Simulation summary

compound & space group & case & functional & remark & result & experimental value \\
\hline
SnAu$_4$Mg$_2$Y & R$\bar{3}$m, no. 166 & - & r²SCAN & - & worst-axis ρ$_{0λ}$ 14.3 ×10⁻¹⁶ Ω m² & - \\
GeSe$_2$ & Fdd2, no. 43 & - & r2SCAN+rVV10 & - & second-order elastic constant C$_{11}$ 46.1 GPa; second-order elastic constant C$_{12}$ 11.1 GPa; second-order elastic constant C$_{13}$ 16.2 GPa; second-order elastic constant C$_{22}$ 59.1 GPa; second-order elastic constant C$_{23}$ 7.9 GPa; second-order elastic constant C$_{33}$ 24.3 GPa & - \\
CsCl-type PrCd(110) on a trigonal BaMg$_2$P$_2$(0001) substrate & - & - & r2SCAN+rVV10 & this method failed a lab check: work of separation & work per unit area to separate the interface into two free surfaces 1.30 J/m2 & - \\
TiZrTe$_4$ & P2/m, no. 10 & - & LDA & doubtful: the average over energy may be far from the value at the Fermi level itself, and can even change the other way & DOS within ~0.2 eV of E$_F$ 0.359 states/eV per atom & - \\
AlGaHgSe$_2$S$_2$ & C2, no. 5 & - & r2SCAN+rVV10 & - & nearest-neighbour Al–S distance 2.26 angstrom; nearest-neighbour Ga–S distance 2.29 angstrom; nearest-neighbour Al–Se distance 2.40 angstrom; nearest-neighbour Hg–S distance 2.58 angstrom & - \\
V$_2$TiO$_6$ & Pmn2$_1$, no. 31 & - & r2SCAN+U & - & formation energy per atom -2.73 eV atom⁻¹ & - \\
3C-SiC & F-43m & Al on Si's site next to a vacancy of Si & HSE06 & Al_Si–v_Si can rearrange into a lower defect; shallow levels aren't counted & lowest stable charge state -2 e & - \\
cubic C(100) on an orthorhombic CaZrO$_3$(010) substrate & - & - & r2SCAN+rVV10 & - & smallest cross-interface atomic separation 1.29 angstrom & - \\
Pt$_3$Ir$_3$Zr$_2$ & Pmmm, no. 47 & reaction: uptake_N2 & the RPA on a reaction (on r2SCAN's orbitals, with some energies from r2SCAN) & from its rivals & energy released by reactive uptake of N$_2$ in the random-phase approximation 0.92 eV per molecule & - \\
Al$_3$Rh$_2$La$_2$ & C2/m, no. 12 & - & r²SCAN & - & worst-axis ρ$_{0λ}$ 25.6 ×10⁻¹⁶ Ω m² & - \\
Ga2GeTe & I-42d & interstitial Te & r2SCAN+rVV10 with HSE06 band edges & further charges may be stable & zero-phonon line (ZPL) for hole capture at q = -2 0.94 eV; lattice relaxation energy for hole capture by the -2 charge state 0.26 eV; mean phonon energy ħω for hole capture at q = -2 15 meV; lower-bound estimate of the Huang–Rhys parameter S for hole trapping in charge state -2 17.5; classical barrier height E$_b$ for nonradiative h⁺ capture at q = -2 0.43 eV; luminescence peak if a centre of charge -2 captures a hole radiatively 0.68 eV & - \\
Nb$_2$Si$_{25}$C$_{27}$ & R3m, no. 160 & far pair & GGA-PBEsol & - & pair interaction energy E$_{int}$ (negative values indicate attraction) -0.032 eV & - \\
Ag2AsS3 & Imm2 & - & GGA-PBEsol & doubtful: the average over energy may be far from the value at the Fermi level itself, and can even change the other way & DOS within ~0.2 eV of E$_F$ 0.457 states/eV per atom & - \\
Al$_4$CaS$_7$ & Pmn2$_1$, no. 31 & - & r²SCAN & - & formation energy relative to the convex hull 67 meV per atom; cohesive energy 4.50 eV atom⁻¹; ρ 2.21 g cm⁻³ & - \\
Tl$_3$BSe$_3$ & P2$_1$/m, no. 11 & - & r2SCAN+rVV10 and r2SCAN & - & average ħω_LO 13 meV & - \\
WAlSe4 & C2/m & - & PET-MAD-S 1.6 (machine-learned potential) & - & B$_0$ 60 GPa & - \\
BaCuBi3 & Pmn21 & - & r2SCAN+rVV10 & - & mean atomic volume 30.3 Å³ per atom & - \\
β-RuP$_4$ & P$\bar{1}$, no. 2 & - & HSE06+D3 & - & a-axis length 4.650 angstrom; length of lattice vector b 7.063 angstrom; unit-cell edge length c 7.423 angstrom; unit cell angle ∠(b, c) 111.19 degrees; β 90.37 degrees; γ 100.39 degrees & a = 4.713 Å (diffraction, on the paper's own axes) \\
half-Heusler SnPdZr & - & 119Sn Mössbauer spectrum & r²SCAN & - & isomer shift at Sn nuclei (CaSnO$_3$ or SnO$_2$ standard) 1.55 mm/s; Sn quadrupole splitting 0.00 mm/s & - \\
trigonal Ti$_6$O(0001) deposited on cubic BN(111)B & - & - & r2SCAN+rVV10 with HSE06 band edges & this method failed a lab check: a barrier's change between two metals on one substrate & Φ$_{Bn}$ 4.57 eV; Φ$_{Bp}$ 1.22 eV & - \\
CoIr$_4$Ru$_4$ & - & thin (100)-oriented layer, about 8 Å thick (on the ordered crystal's own axes) & LDA & - & magnetic moment per atom 0.01 μB/atom & - \\
Au$_3$Ni & P4/mmm, no. 123 & -1.5% biaxial strain in the (001) plane & MACE-MPA-0 (machine-learned potential) & - & mean atomic volume 16.2 Å³ per atom & - \\
HfAc$_2$O$_2$N$_2$ & I4/mmm, no. 139 & - & r²SCAN & - & formation energy relative to the convex hull 21 meV per atom; cohesive energy 6.68 eV atom⁻¹; ρ 9.93 g cm⁻³; energy of formation including the spin-orbit interaction -2.582 eV atom⁻¹ & - \\
Sr2CaSe3 & P-3m1 & - & r2SCAN and r2SCAN+rVV10 & - & total (electronic + ionic) dielectric constant 10.4 & - \\
Sn$_2$Yb$_2$O$_7$ pyrochlore & - & - & r²SCAN & - & formation energy per atom -2.64 eV atom⁻¹ & formation enthalpy -3008 kJ/mol (drop solution calorimetry with the oxides' enthalpies) \\
Ce$_2$GeCl$_2$ & P$\bar{3}$m1, no. 164 & at 8 GPa & rev-vdW-DF2 & - & volume change -15.42 % & - \\
(11$\bar{2}$)-oriented HfTeO$_5$ surface & C2/c, no. 15 & - & r2SCAN+rVV10 & - & surface energy σ 1.14 J/m2 & - \\
AuSr$_8$P$_5$ & I$\bar{4}$, no. 82 & - & r2SCAN+rVV10 & - & m$_e$* 2.50 m_0 & - \\
AmPuO$_3$ & Pnma, no. 62 & - & r²SCAN & - & m$_e$* 6.30 m_0 & - \\
Cu–Zr metallic glass (75 at.% Cu and 25 at.% Zr) & - & - & r²SCAN & a learned potential made the glass & mass density 8.113 g cm⁻³; per-atom formation energy -0.068 eV atom⁻¹ & - \\
SnGa$_2$Y$_2$ & P4/mbm, no. 127 & - & r²SCAN & - & small-sphere absorption in water over the 400–700 nm range 14 μm²/μm³; small-sphere absorption in water over the 700–1350 nm range 4.7 μm²/μm³ & - \\
Lu$_3$LaN$_2$Se$_2$F$_2$ & Cm, no. 8 & - & HSE12 & doubtful: it includes the strain energy of another functional's geometry & mixing enthalpy with respect to C2/m La$_2$NSeF and C2/m Lu$_2$NSeF 45.05 meV per atom & - \\